First-principles data

Formula	Space group	System	Functional	Remark	Result	measured
zinc-blende ZnTe	-	-	GGA-PBE	-	bulk modulus 43 GPa	bulk modulus = 50 GPa
Ca$_{2}$PI	R-3m	(11-20) biaxial strain, ε = -1.6%	GGA-PBEsol	doubtful	mean electron effective mass 0.42 electron masses	-
beta1-Cu$_{3}$Al	-	-	r²SCAN	-	least plasma energy over polarisations 9.29 eV; share of sunlight that a flat surface absorbs 18 %; plasmonic quality −ε1/ε2 at 800 nm 11.31; reflectance at 800 nm 97 %; transmittance of daylight through a film 10 nm thick 76 %; contrast of the reflectance between polarisations at 800 nm 0 points	-
α-Hf	-	-	LDA	-	lowest optical phonon at the zone centre (negative if imaginary) 72.31 cm⁻¹	-
MnNiRhGe	F-43m	-	r²SCAN	-	net magnetic moment 1.2 μB per atom	-
Cs$_{2}$KSb$_{3}$	C2	-	HSEsol	-	theoretical least direct gap 1.54 eV; density 4.11 g/cm³; energy above competing phases 60 meV/atom	-
TaSnS$_{3}$Se	Pm	isolated sheet, 2-layer slab	PBE+D3(BJ)	-	cleavage energy 0.4 J/m²	-
NdO(OH)	P2$_{1}$	-	r²SCAN+rVV10	4f moments left out	net magnetic moment 0.0 μB per atom	-
cubic Mg$_{2}$Si	-	under uniaxial strain of -1.5% in the [001] direction	PET-OMat-S (machine-learned potential)	-	energy relative to the unstrained cell 1.717 meV/atom; uniaxial stress, positive in tension -1.670 GPa	-
In$_{2}$AlBSb$_{4}$	Cm	-	PET-OMAD-S (machine-learned potential)	-	lowest optical phonon at the zone centre (negative if imaginary) 26.38 cm⁻¹	-
L12 YPt3	Pm-3m	+2% biaxial strain in the (001) plane	r²SCAN	-	lowest optical phonon at the zone centre (negative if imaginary) 101.6 cm⁻¹	-
PbTe	P63/mmc	-	r²SCAN with spin-orbit coupling	-	inversion energy by r2SCAN (negative if inverted) 0.01 eV	-
TiSiC2	R3m	-0.75% biaxial strain in the (0001) plane	MACE-MPA-0 (machine-learned potential)	-	energy relative to the unstrained cell 1.590 meV/atom; mean in-plane stress, positive in tension -2.921 GPa	-
L10 NiCu	P4/mmm	-	MS2	doubtful: it includes the strain energy of another functional's geometry	formation energy 0.1 eV per atom	-
FeTaO$_{4}$	P2/c	-	r²SCAN+U	-	volume 12 Å³ per atom	-
ordered Sc$_{0.5}$Ga$_{0.5}$N	R-3m	at 4 gigapascals	GGA-PBEsol	-	hole mass (harmonic mean over directions) 0.644 m_e	-
Na$_{2}$ThP$_{2}$	P-3m1	-	HSE06	-	theoretical band gap 2.0 eV	-
LuCoGaO4	R3m	-	r²SCAN+U	-	formation energy -2.5 eV per atom	-
LiGaO$_{2}$	P4$_{1}$2$_{1}$2	constrained to the LiInO$_{2}$ lattice	GGA-PBEsol	-	static dielectric constant 10	unstrained LiGaO2 (Pna21): static permittivity = 8.5 (for longitudinal-wave transducer element)
NiSnP$_{2}$O$_{8}$	C2/m	-	LDA	-	largest spin moment on one atom 1.579 μB	-
LiAg$_{2}$VO$_{4}$	I-42m	-	r²SCAN	-	density 5.33 g/cm³; energy above competing phases 30 meV/atom; cohesive energy 4.58 eV/atom	-
hcp Sc	P6$_{3}$/mmc	-	GGA-PBE	-	bulk modulus 55 GPa	bulk modulus = 56.6 GPa (α, close-packed hexagonal, 300 K)
V$_{2}$HO	R-3m	ISPIN = 1	r²SCAN	-	density 6.14 g/cm³; cohesive energy 4.79 eV/atom; states at Fermi level 0.812 per eV per atom	-
Al2GaN3	Immm	-	MACE-MPA-0 (machine-learned potential)	without LO-TO splitting	highest zone-center phonon frequency 630 cm⁻¹	-
delafossite AgLuO$_{2}$	-	-	r²SCAN+rVV10	-	shear modulus 31 GPa; Young's modulus 87 GPa	-
GaAlO$_{3}$	R-3	-	r²SCAN	-	theoretical least direct gap 5.13 eV	GaAlO3 (alloy, R-3c): band gap = 6.45 eV (film, XPS energy-loss onset)
MgO	Fm-3m	at 3 gigapascals	PET-OMAD-S (machine-learned potential)	-	shear modulus (Hill average) 132.7 GPa; Young's modulus (Hill average) 317.4 GPa; elastic constant C11 320.5 GPa; elastic constant C12 100.3 GPa; elastic constant C44 150.4 GPa; Poisson's ratio (Hill average) 0.196	MgO (Fm-3m) at ambient pressure: shear modulus = 131 GPa, Young's modulus = 294 GPa, C11 = 286 GPa (single crystal, 293 K, ultrasonic); MgO (NaCl type, Fm-3m) at ambient pressure: C12 = 95.08 GPa (single crystal, 298 K, adiabatic), C44 = 151.4 GPa (single crystal); MgO (rock salt, Fm-3m) at ambient pressure: Poisson's ratio = 0.182 (298 K, Hill average from single-crystal constants, ultrasonic pulse)
Cs$_{3}$GaPb$_{4}$	Cmc2$_{1}$	-	r²SCAN	-	net magnetic moment 0.0 μB per atom	-
hcp Li	P63/mmc	-1.5% uniaxial strain along [0001]	r²SCAN	-	theoretical band gap 0.0 eV	unstrained Li (phase not stated): band gap = 0 eV (a metal, no gap)
SrCr$_{2}$O$_{7}$	Cmme	ISPIN = 1	r²SCAN	-	theoretical band gap 2.5 eV	-
Cs$_{3}$LuBr$_{6}$	R-3	-	r²SCAN0	-	theoretical least direct gap 6.66 eV; density 3.98 g/cm³; energy above competing phases 4 meV/atom	-
zinc-blende AlP	F-43m	-	r²SCAN+D4	-	volume 20 Å³ per atom	-